DFT results

r²SCAN+DMFT at 600 K with a fixed double counting, paramagnetic, from the conductivity under 0.5 eV run on MnFe₂Co₃ (space group #123) finished: DMFT plasma energy from the partial conductivity sum rule with a cutoff of 0.5 eV = 4.82 eV
r2SCAN run on MnCo₂Al₃ (space group #123) (remark: doubtful) finished: shear sound speed (polycrystalline) = 4.165 km s⁻¹, Debye temperature from elastic constants = 596.1 K
r2SCAN run on Pd₂Si₀.₄₇₆As₀.₅₂₄ (space group #189), disordered solid solution finished: E_mix = -3.6 meV/atom, interaction parameter Ω = -0.043 eV per shared site, ρ = 9.85 g cm⁻³, unit-cell volume increase over the Vegard value = 0.1 %
r2SCAN run on Mg₃AsN (space group #127) finished: electron Fröhlich coupling constant = 0.860, electron polaron stabilization energy = 38 meV, electron polaron effective mass = 0.36 m₀, Fröhlich α (holes) = 1.01, binding energy E_pol of a hole polaron = 45 meV, m* (hole polaron) = 0.58 m₀
r2SCAN run on NiSbTe (space group #31) finished: L* = 80, CIE a* = -2, CIE 1976 b* coordinate = 1, C* value in CIELAB color space = 2
r2SCAN run on Si₃As₂Se₈ (space group #49) finished: transparency bandwidth above the lowest plasmon energy = 0.40 eV, width of the photon-energy interval showing hyperbolic behaviour = 1.75 eV, chroma C* = 30, CIELAB L* = 66, CIE a* = 11, b* value = 28
PBEsol run on ordered Cs₁.₅K₀.₅NaAs (space group #12) finished: heat of formation = -0.3 eV/atom
r2SCAN run on TcFe4 (space group Fmmm) finished: average volume per atom = 12 Å3/atom
r²SCAN+D4 run on lithium oxide (space group #62), +0.5% uniaxial strain along [010] finished: static dielectric constant κ = 13 [experiment: Li2O (Fm-3m): static permittivity 8.06 (by infrared reflectivity, on a single crystal)]
r²SCAN with spin–orbit coupling run on BaAgB₃S₆ (space group #9) finished: r2SCAN band gap with spin-orbit coupling = 2.57 eV
PBEsol run on YZrAs (space group #129) finished: elastic stiffness coefficient c33 = 194.8 GPa, elastic stiffness coefficient c44 = 61.20 GPa, ħω_p (directional average) = 3.514 eV, ab-plane unscreened plasma frequency = 4.022 eV, c-axis Drude plasma frequency = 2.165 eV, ρ × λ (directional average) = 13.34 10⁻¹⁶ Ω m²
GW (G0W0@r²SCAN) run on ordered AlP₀.₆As₀.₄ (space group #5) finished: calculated maximum gap around the Fermi energy = 2.172 eV, calculated energy gap between occupied and unoccupied states = 2.172 eV
r2SCAN run on Mo4ZnGeC2 (space group P-6m2) finished: bare conduction-electron plasma energy E_p = 4.49 eV, minimum unscreened ħω_p over polarizations = 1.79 eV, lowest volume plasmon energy E_p = 22.46 eV, solar absorptance at zero transmittance = 42 %, T_vis of a 10 nm film = 21 %, width of the hyperbolic frequency range = 0.15 eV
r2SCAN run on calcite-type ytterbium borate, at 300 K finished: frequency ω at which the normalized cumulative κ_L of 100 nm grains reaches 50% = 78 1/cm, frequency ω at which the normalized cumulative κ_L of 100 nm grains reaches 90% = 181 1/cm
PBEsol run on HfTeF2 (space group Pmmn) finished: heat of formation = -2.4 eV/atom
r²SCAN+rVV10 run on gallium antimonide (space group #136) finished: average Bader volume of Ga = 21.4 Å³, average Bader volume of Sb = 38.7 Å³